Computed values

formula; symmetry; lab value; theory; result
W18O49; P2/m; volume = 13.13 Å³/atom (diffraction); r²SCAN+U; volume 13.2 Å³ per atom
Y2Mg3Rh2; #12; -; DFT (r2SCAN); "absorption of a small sphere in water (400 to 700 nm) 19 μm²/μm³; absorption of a small sphere in water (700 to 1350 nm) 6.0 μm²/μm³"
CaSrMgMoO6; #216; -; DFT (LDA); lowest optical phonon at the zone centre (negative if imaginary) -192.2 cm⁻¹
C14H12Co3N2O12; #2; -; r²SCAN+rVV10; "vibrational free energy (50 K) 176 meV/atom; vibrational free energy (100 K) 175 meV/atom; vibrational free energy (200 K) 170 meV/atom; vibrational free energy (298 K) 160 meV/atom; vibrational free energy (600 K) 108 meV/atom; vibrational free energy (1000 K) -2 meV/atom"